Computed values

At the r²SCAN level, tetragonal vanadium ruthenium gallium boride V₂Ru₅GaB₂ in #127 shows a partial DOS of V 3d states at EF per eV and V atom of 0.62, a partial DOS of Ru 4d states at EF per eV and Ru atom of 0.56, a partial DOS of Ga 4s states at EF per eV and Ga atom of 0.007, a partial DOS of Ga 4p states at EF per eV and Ga atom of 0.090 and a partial DOS of B 2p states at EF per eV and B atom of 0.064. At the HSEsol level, orthorhombic CdAg₂SiS₄ in #31 shows a magnetic moment per atom of 0.0 μ_B/atom. At the DD-RSH-CAM level, a Vac_Ta center in hexagonal Ta₆Sr₃Si₄O₂₆ in #189 (remark: further charges may be stable) shows a (+3/+2) charge transition level below the CBM of 4.68 eV, a (+2/0) charge transition level above the VBM of 2.91 eV, a (+2/0) charge transition level below the CBM of 3.45 eV, a (0/-1) charge transition level above the VBM of 3.26 eV and a (0/-1) charge transition level below the CBM of 3.11 eV. As measured, CoAs3 (Im-3) has a volume of 17.26 Å³/atom (diffraction). According to PBE0, skutterudite cobalt triarsenide in #204 has a volume of 17 Å3/atom.